DFT results

Task: estimate the r2SCAN meta-GGA result for Hf2TaNbCr8 (space group P-4m2, no. 115) (2/2 superlattice).
Answer: mean atomic volume 14.1 Å3/atom

Q: What does r2SCAN meta-GGA give for the 121Sb Mössbauer spectrum of YPt3Sb (space group I4mm, no. 107)?
A: The Sb Mössbauer shift δ (w.r.t. InSb) is 2.03 mm/s, the Sb quadrupole interaction eQV_zz is 5.00 mm/s, the electric field gradient Vzz at Sb is -11.4 ×10²¹ V/m² and the asymmetry parameter η of the Sb EFG tensor is 0.00.

Task: estimate the r2SCAN meta-GGA result for Mn5Pd6In (space group P2/m, no. 10).
Answer: Bader volume averaged over Mn sites 11.7 Å^3, Bader volume averaged over Pd sites 18.2 Å^3 and Bader volume averaged over In sites 15.6 Å^3

Task: estimate the r2SCAN meta-GGA result for RbBrCl (space group I4/mmm, no. 139).
Answer: r2SCAN Eg w/o SOC 2.67 eV

Q: What does r²SCAN+U+rVV10 give for TlYCo2Cl8 (space group R-3)?
A: The VB1–VB2 splitting in the spin channel of the VBM is 0.02 eV.

Q: What does r²SCAN+rVV10 give for Ta3Sb (space group Pm-3n, no. 223)?
A: The B0 is 204 GPa.

Task: estimate the r2SCAN meta-GGA result for BaV2O6 (space group Pbam) (on the lattice of BaNb2O6).
Answer: softest optical mode frequency at q = 0 (negative if unstable) -487.5 1/cm

Task: estimate the MACE-MPA-0 (machine-learned potential) result for Mg6RhIn2 (space group P-62m, no. 189).
Answer: softest optical mode frequency at q = 0 (negative if unstable) 46.71 1/cm

Task: estimate the HSE06 hybrid DFT result for Ge4SiS6 (space group Cc, no. 9).
Answer: theoretical band gap Eg 2.18 eV

Q: What does r2SCAN meta-GGA give for Sc2Mg2AuCd3 (space group P-4m2, no. 115)?
A: The mean atomic volume is 20.1 Å3/atom.

Task: estimate the r²SCAN with HSE06 band edges result for chlorine at the sulfur position in Th2S5 (space group Pbcn, no. 60) (Wyckoff position 4c at (0, 0.75, 0.25), growth conditions giving the defect its lowest formation energy) (remark: further charges may be stable).
Answer: ΔEf(q = +1) with the Fermi energy at the VBM -0.58 eV, ΔEf(q = -1) with the Fermi energy at the VBM 3.82 eV, ΔEf(q = -2) with the Fermi energy at the VBM 6.14 eV and ΔEf(q = -3) with the Fermi energy at the VBM 8.30 eV

Task: estimate the r²SCAN shifted to the HSE06 gap result for RaMg2H6 (space group P4/mmm, no. 123).
Answer: photon energy at which the direct absorption coefficient reaches 1 μm⁻¹ 4.27 eV, theoretical absorption onset relative to the band gap 1.01 eV, photon energy at which the direct absorption coefficient reaches 10 μm⁻¹ 5.53 eV, direct-transition absorption coefficient α(589 nm) 0.00 per μm and ideal solar cell efficiency for a 0.5 μm thick absorber with direct absorption only 0.0 %

Task: estimate the DD-r²SCANH result for CsIrS2 (space group P-3m1, no. 164).
Answer: theoretical band gap Eg 2.27 eV

Task: estimate the r2SCAN meta-GGA result for U2Ti3Si4 (space group P21/c).
Answer: unscreened plasma frequency 1.52 eV, Fermi-surface rms average of vF 1.40 ×10⁵ m/s, λ × ρ0 32.2 ×10⁻¹⁶ Ω m², minimum plasma frequency 1.33 eV, largest principal plasma frequency 1.67 eV and product of resistivity and electron mean free path along the most favourable axis 28.6 ×10⁻¹⁶ Ω m²

Q: What does r2SCAN meta-GGA give for a random solid solution of InxSc1−xN (x = 0.867) (space group P63mc, no. 186)?
A: The mean atomic volume is 15.4 Å3/atom.

Q: What does HSE06 hybrid DFT give for ordered Ga0.5Al1.5O3 (space group R3, no. 146) (temperature: 300)?
A: The largest eigenvalue of the κl tensor at 300 K (HSE06 + BTE) is 19.32 W/m-K, the orientation-averaged phonon thermal conductivity at 300 K excluding phonon-isotope scattering (BTE with the HSE06 hybrid functional) is 18.45 W/m-K, the four-phonon scattering rate normalized to the total rate for heat-carrying phonons at 300 K (BTE at the HSE06 level) is 2.6 %, the phonon mean-free-path at a normalised accumulated thermal conductivity of 0.5 at 300 K (Peierls–Boltzmann equation, HSE06) is 78.5 nm, the a-axis lattice thermal conductivity at 300 K (BTE, HSE06) is 17.84 W/m-K and the bb component of the lattice thermal conductivity tensor at 300 K (BTE with HSE06 force constants) is 17.84 W/m-K.

Task: estimate the DFT-LDA result for MnGa4 (space group Im-3m) (+3% shear strain between [110] and [001]) (remark: not the ground state).
Answer: D(E) averaged from about 0.2 eV below to about 0.2 eV above EF 0.539 states/eV per atom, spin polarisation in the vicinity of the Fermi level 34.10 % and max. atomic spin moment ms 0.444 μB
As measured, unstrained MnGa4 (cubic PtHg4 type, Im-3m) has an ordered moment of 0.8 μB (for Mn, 1.5 K, neutron powder diffraction).

Task: estimate the r2SCAN meta-GGA result for K6Ti2O7 (space group P21/c).
Answer: mean atomic volume 19.1 Å3/atom
Experiment gives K6Ti2O7 (P21/c) a volume of 19.16 Å³/atom (diffraction).

Q: What does r²SCAN+rVV10 give for AgCd3GaS5 (space group P1, no. 1)?
A: The theoretical band gap Eg is 1.44 eV.

Q: What does r²SCAN+rVV10 give for C10H6CdN10O6 (space group C2/c, no. 15)?
A: The Bader partial charge averaged over Cd sites is 1.37 e, the Bader partial charge averaged over C sites is 0.70 e, the Bader partial charge averaged over O sites is -0.57 e, the Bader partial charge averaged over N sites is -0.57 e and the Bader partial charge averaged over H sites is 0.12 e.

Task: estimate the PBEsol+DMFT result for Hf2CrN (space group P-3m1, no. 164).
Answer: largest long-lived d-shell local moment in the paramagnetic state 2.758 μB and largest instantaneous d-shell magnetic moment 3.272 μB

Task: estimate the r2SCAN meta-GGA result for NiPdSi2 (space group P21/m, no. 11) (T = 600 K).
Answer: third-order force as a percentage of the second-order force for classical thermal displacements 26, four-phonon share of heat-carrying phonon scattering in per cent 8 and percentage of κ_lat carried by phonon coherences 7

Task: estimate the DFT (PBEsol) result for Bi5SbWO12 (space group P1, no. 1).
Answer: softest optical mode frequency at q = 0 (negative if unstable) 63.57 1/cm, average high-frequency dielectric constant 6.971 and directionally averaged long-wavelength refractive index 2.640

Task: estimate the r2SCAN meta-GGA result for ordered Hf0.25Zr0.75Al2 (space group P3m1, no. 156).
Answer: shear modulus 100 GPa, Young's modulus (Y) 236 GPa, Poisson's ratio (μ) 0.18, ρ 5.30 g/cm^3, B 124 GPa and universal elastic anisotropy index 0.02